{"compound": "RbPdNp2S4", "space_group": "Cmcm", "method": "r2SCAN", "average volume per atom [Å^3/atom]": 25}
{"compound": "CaCu3O4", "space_group": "Pm-3n", "system": "at 300 K", "method": "r2SCAN", "median phonon mean free path for heat conduction [nm]": 51, "median group speed of heat-conducting phonon modes [km/s]": 3.7, "median heat-carrier lifetime [ps]": 13}
{"compound": "glassy In2O3–SnO2–ZrO2 (62.6 mol% In2O3, 29.3 mol% SnO2, 8.1 mol% ZrO2)", "method": "r2SCAN+rVV10", "remark": "a learned potential made the glass", "Cahill-Watson-Pohl minimum thermal conductivity at T = 300 K [W/(m·K)]": 0.90, "Cahill–Pohl κ_min in the high-temperature limit [W/(m·K)]": 1.0, "longitudinal elastic wave speed [km/s]": 5.10, "transverse sound velocity vt [km/s]": 2.52}
{"compound": "C10H6Cl2AgI4N2", "space_group": "P-1", "method": "vdW-DF2", "remark": "doubtful: it includes the strain energy of another functional's geometry", "E_f [eV per atom]": -0.1}
{"compound": "Y3Al3Sn2", "space_group": "Cmcm", "method": "r2SCAN", "bulk modulus B [GPa]": 71}
{"compound": "Cs2InF6", "space_group": "P63mc", "method": "r2SCAN", "theoretical Eg (insulating spin channel) [eV]": 7.18}
{"compound": "UAuSb2", "space_group": "P4/nmm", "system": "+1% equibiaxial strain in (001)", "measured": "unstrained UAuSb2 (P4/nmm): saturation moment per atom 0.2 μB (1.9 K, spontaneous magnetization)", "method": "SOGGA", "magnetization M [μ_B/atom]": 0.0}
{"compound": "CdPtAl5", "space_group": "P4/mmm", "method": "r2SCAN-L", "E_f [eV per atom]": -0.2}
{"compound": "Y3Cu3Si", "space_group": "C2/m", "method": "r2SCAN", "bare intraband plasma frequency ħω_p [eV]": 2.73, "minimum principal-axis bare plasma energy ħω_p,min [eV]": 1.89, "ħω of the lowest plasmon [eV]": 13.66, "−ε1/ε2 at 633 nm": 0.32, "opaque-surface solar absorptance α_sol [%]": 43, "fraction of daylight transmitted by a 10-nm-thick film [%]": 37}
{"compound": "LiF3", "space_group": "R-3m", "method": "HSE06", "remark": "doubtful: two programs disagree under PBEsol", "average volume per atom [Å^3/atom]": 11}
{"compound": "SrSbS2I", "space_group": "P21/m", "method": "r2SCAN+rVV10", "E above hull [meV per atom]": 31, "cohesion energy [eV per atom]": 3.70, "density [g cm⁻³]": 4.00, "formation energy per atom including spin-orbit coupling [eV per atom]": -1.219}
{"compound": "In3Au6BiSb2", "space_group": "P1", "method": "rev-vdW-DF2", "remark": "doubtful: it includes the strain energy of another functional's geometry", "E_mix (ref. InAu2Sb and InAu2Bi, both Pm) [meV per atom]": 1.899}
{"compound": "Y2NiAuAl6", "space_group": "P4mm", "method": "r2SCAN", "400–700 nm absorption cross section per volume of a sphere in water in the small-particle limit [μm²/μm³]": 14, "700–1350 nm absorption cross section per volume of a sphere in water in the small-particle limit [μm²/μm³]": 5.2}
{"compound": "PbClI", "space_group": "P3m1", "system": "atomically thin sheet, number of layers: 3", "method": "HSE12", "remark": "doubtful", "surface electron affinity (EA) [eV]": 3.5}
{"compound": "Ca3Mg7Cu2", "space_group": "R-3m", "method": "r2SCAN", "Cu 3d PDOS per atom integrated over occupied states": 9.9, "copper 3d band centre (filled states only, Fermi level at zero) [eV]": -3.03}
{"compound": "Sn2ClF3", "space_group": "P213", "method": "r2SCAN", "remark": "without LO-TO splitting", "highest optical phonon frequency at Γ [cm⁻¹]": 429}
{"compound": "Na3LiCuTeO6", "space_group": "C2", "method": "r2SCAN+U", "E_f [eV per atom]": -1.7}
{"compound": "Ba3Sr2In3", "space_group": "Immm", "method": "r2SCAN", "elastic modulus c44 [GPa]": 9.0, "elastic modulus c55 [GPa]": 18.4, "elastic modulus c66 [GPa]": 16.3}
{"compound": "Cu5AuGa2", "space_group": "I4/mmm", "method": "PBEsol", "E_f [eV per atom]": -0.1}
{"compound": "Han blue", "space_group": "P4/ncc", "method": "r2SCAN", "percent a-axis strain at 1% volumetric strain": 0.16, "axial strain εc (%) at a volume strain of 1%": 0.68}
{"compound": "CsAgTeS3", "space_group": "P21/c", "method": "r2SCAN+rVV10", "theoretical SOC-corrected minimum direct gap [eV]": 2.04}
{"compound": "Sr7Al3N2", "space_group": "Cmmm", "method": "r2SCAN", "plasma energy [eV]": 1.93, "rms electron group velocity at EF [×10⁵ m/s]": 2.97, "electrical resistivity times electron MFP [×10⁻¹⁶ Ω m²]": 41.5, "lowest plasma frequency ωp [eV]": 1.61, "max. plasma freq. [eV]": 2.19, "ρ × λ (best axis) [×10⁻¹⁶ Ω m²]": 32.2}
{"compound": "BaMgInGa2", "space_group": "I-4m2", "method": "r2SCAN", "average QTAIM charge of Ba [e]": 1.19, "average QTAIM charge of Mg [e]": 1.40, "average QTAIM charge of In [e]": -0.39, "average QTAIM charge of Ga [e]": -1.10}
{"compound": "Magnéli phase tetravanadium heptoxide", "measured": "formation enthalpy -631 kcal/mol (298 K)", "method": "r2SCAN+U", "E_f [eV per atom]": -2.5}